First-principles data

Ti₄MnIr₅ [No. 123] was studied in DFT-r2SCAN, where its mean Bader basin volume (Ti) equals 8.7 Å³, its mean Bader basin volume (Mn) equals 10.2 Å³ and its mean Bader basin volume (Ir) equals 20.6 Å³.

Y10PdAl3 [P63/mmc] was studied in DFT-r2SCAN, where its electrons per atom (filled shells, Y 4d) equals 2.0, its band centre from the Fermi level (filled shells, Y 4d) equals -1.26 eV, its electrons per atom (filled shells, Pd 4d) equals 9.2, its band centre from the Fermi level (filled shells, Pd 4d) equals -3.90 eV, its electrons per atom (filled shells, Al 3p) equals 2.5 and its band centre from the Fermi level (filled shells, Al 3p) equals -1.73 eV.

Ca2MgIr2In3 [Cm] was studied in DFT-r2SCAN, where its width of hyperbolic range equals 0.00 eV and its mean interband ε2 from 800 to 2500 nm equals 34.

LaYPd5Si2 [P4/mmm] was studied in DFT-r2SCAN, where its mean Bader charge (La) equals 1.48 e, its mean Bader charge (Y) equals 1.84 e, its mean Bader charge (Pd) equals -0.72 e and its mean Bader charge (Si) equals 0.13 e.

Within DFT-r2SCAN, HfTi₂Zn [No. 123] is found to have a mean Bader charge (Hf) of 0.31 e, a mean Bader charge (Ti) of 0.57 e and a mean Bader charge (Zn) of -1.46 e.

Within BLYP, SrCd₂O₃ [No. 65] is found to have a density of states within about 0.2 eV of the Fermi level of 0.135 states/eV per atom.

N on O's site in RbH2PO3 [P21/c] (site 4e at 0.33 0.13 0.76) was studied in r2SCAN with HSE06 band edges, where its zero phonon line (electron capture at charge 0) equals 4.20 eV, its relaxation energy (electron capture at charge 0) equals 1.41 eV, its mean phonon energy (electron capture at charge 0) equals 89 meV, its classical barrier to nonradiative capture (electron capture at charge 0) equals 1.37 eV, its emission peak if radiative (electron capture at charge 0) equals 2.78 eV and its emission width at 300 K (electron capture at charge 0) equals 0.86 eV.

As₂Se₃ [No. 2] was studied in r2SCAN+rVV10, where its electron mass within layers equals 0.95 m_e, its electron density of states mass equals 1.3 m_e, its effective density of conduction states at 300 K equals 3.6e+19 per cm³, its distance to the next conduction band equals 0.23 eV, its hole mass equals 0.98 m_e and its hole mass within layers equals 1.4 m_e.

NaLa2CuS4 [Cmcm] was studied in r2SCAN+rVV10, where its energy above hull equals 66 meV/atom, its cohesive energy equals 5.11 eV/atom and its density equals 4.17 g/cm³.

Within DFT-r2SCAN, α-ThSi2-type LaSi₂ [No. 141] is found to have a lowest optical phonon at the zone centre (negative if imaginary) of 107.7 cm⁻¹.

GdScGe2O7 [C2] was studied in DFT-HSE06, where its computed least direct gap equals 5.78 eV.

Within DFT-r2SCAN, Y₆AlS₄ [No. 63] is found to have a plasma frequency of 2.28 eV, a rms Fermi velocity of 3.13 ×10⁵ m/s, a resistivity times mean free path of 32.7 ×10⁻¹⁶ Ω m², a lowest plasma frequency of 1.69 eV, a highest plasma frequency of 2.62 eV and a resistivity times mean free path along best axis of 26.2 ×10⁻¹⁶ Ω m².

Within r2SCAN with HSE06 band edges, holmium on the magnesium site in rutile MgF₂ [No. 136] (in the growth limit that most favours this defect) (remark: further charges may be stable) is found to have a formation energy with Fermi level at valence band top (charge +1) of -5.78 eV.

Within DFT-r2SCAN, Y2Pd2In [C2/c] is found to have a permittivity at 633 nm (ε1) of -8.2 and a permittivity at 633 nm (ε2) of 14.

Within Tersoff (force field), beta-cristobalite SiO₂ [No. 122] (+4.5% biaxial strain parallel to (110)) is found to have a lowest optical phonon at the zone centre (negative if imaginary) of 137.4 cm⁻¹.

CdPb₃SSe₃ [No. 44] (Imm2-ordered, unlike-pair fraction 50%) was studied in SevenNet-l3i5 (machine-learned potential), where its highest zone-centre vibration of the computed cell equals 185.5 cm⁻¹ and its energy relative to the Amm2 order equals 6.577 meV/atom.

Within DFT-r2SCAN, YMg₁₄Zr [No. 6] is found to have a mean Bader basin volume (Y) of 21.7 Å³, a mean Bader basin volume (Mg) of 20.1 Å³ and a mean Bader basin volume (Zr) of 70.3 Å³.

Within DFT-r2SCAN, Al5As4Sb [I-4] (+2.25% uniaxial strain along [001], other dimensions held) is found to have an electron effective mass of 0.33 m_e.

Within r2SCAN+U and HSE06, NiCoV4O12 [P1] (remark: signs depend on the cell's orientation) is found to have a piezoelectric strain coefficient (d31) of 0.1 pC/N, a piezoelectric strain coefficient (d32) of 0.0 pC/N, a piezoelectric strain coefficient (d33) of -0.1 pC/N, a piezoelectric strain coefficient (d34) of -0.1 pC/N, a piezoelectric strain coefficient (d35) of 0.4 pC/N and a piezoelectric strain coefficient (d36) of 0.0 pC/N.

La₄Al₃ [No. 191] was studied in DFT-PBEsol, where its magnetic moment equals 0.0 μB/atom.

Tl2ZnSe4 [I-4] was studied in r2SCAN+rVV10, where its electron density of states mass equals 0.085 m_e, its effective density of conduction states at 300 K equals 6.2e+17 per cm³, its distance to the next conduction band equals 0.98 eV, its hole mass equals 0.60 m_e, its hole density of states mass equals 1.4 m_e and its effective density of valence states at 300 K equals 4e+19 per cm³.

Ag2Te [P212121] was studied in DFT-HSE06, where its computed band gap equals 0.0 eV. In the lab, Ag2Te (P21/c) shows a band gap of 0.06 eV.

Within DFT-r2SCAN, Sr₂CuSn₃ [No. 69] is found to have a bulk modulus of 45 GPa.

Within r2SCAN+rVV10, CdGaON [Pna21] is found to have a bulk modulus of 149 GPa.